First-principles data

Calculations on HfCuAl (Amm2) with DFT (r2SCAN) yield a net spin moment of 0.3 μB per atom.
Experiment gives FeF2 (amorphous) a saturation moment per atom of 1.3 μB (film, approximate; saturated at high field, below 21 K, magnetization). Calculations on rutile-type FeF2 with PBE0 (remark: in its own antiferromagnetic order) yield a net spin moment of 0.0 μB per atom.
With r²SCAN+rVV10, we obtain for HgGeTe (Pnma) a net spin moment of 0.0 μB per atom.
Experiment gives Fe2CoGe (F-43m) a saturation moment per atom of 1.25 μB (polycrystal, 5 K, SQUID magnetometry at 5 T). With DFT (r2SCAN), we obtain for Fe2CoGe (Cmcm) a net spin moment of 1.8 μB per atom.
With r²SCAN+U, we obtain for YMoO3 (R3c) a net spin moment of 0.0 μB per atom.
With DFT (PBEsol), we obtain for MgTa7O12 (R3) a net spin moment of 0.0 μB per atom.
With r²SCAN+rVV10, we obtain for K16Si8PoSe7S16 (Cm) a net spin moment of 0.0 μB per atom.
With hybrid DFT (HSE06), we obtain for RbFeF6 (R-3) (on the lattice of KFeF6) a net spin moment of 0.4 μB per atom.
With r²SCAN+U, we obtain for Cs3Ag2UBr9 (P-3m1) a net spin moment of 0.0 μB per atom.
With DFT (PBEsol), we obtain for LiCu2F4 (Fd-3m) a net spin moment of 0.1 μB per atom.
With DFT (r2SCAN), we obtain for BiPtRhIrO6 (Cccm) a net spin moment of 0.0 μB per atom.
Calculations on Co3FeN4 (I-42m) with DFT (r2SCAN) yield a net spin moment of 0.2 μB per atom.
Calculations on BaMn2O4 (P2_1/m) with r²SCAN+U yield a net spin moment of 0.0 μB per atom.
With DFT (r2SCAN), we obtain for Pd2Al3O7 (P3) a net spin moment of 0.0 μB per atom.
Calculations on chalcanthite (CuSO4·5H2O) with DFT-LDA (remark: in its own antiferromagnetic order) yield a net spin moment of 0.0 μB per atom.
With r²SCAN+U, we obtain for CaThV2O8 (C2/c) a net spin moment of 0.0 μB per atom.
Calculations on Pu3Si2 (P2_1/c) with DFT (r2SCAN) yield a net spin moment of 3.4 μB per atom.
Calculations on Mn2Cr3AlS8 (R-3m) with rMS-RPBEl yield a net spin moment of 0.1 μB per atom.
With DFT (r2SCAN), we obtain for Sr (R-3m) a net spin moment of 0.1 μB per atom.
With BLYP, we obtain for TaFe2 (P63/mmc) a net spin moment of 0.3 μB per atom.
With r²SCAN+U, we obtain for NaNpO4 (Cmmm) a net spin moment of 0.0 μB per atom.
Calculations on Am6HfO12 (R-3) with DFT (r2SCAN) yield a net spin moment of 1.8 μB per atom.
Calculations on HfMoB2 (Amm2) with DFT (r2SCAN) yield a net spin moment of 0.0 μB per atom.
Calculations on Sc5Zr4Ag (P4/mmm) with DFT (r2SCAN) yield a net spin moment of 0.0 μB per atom.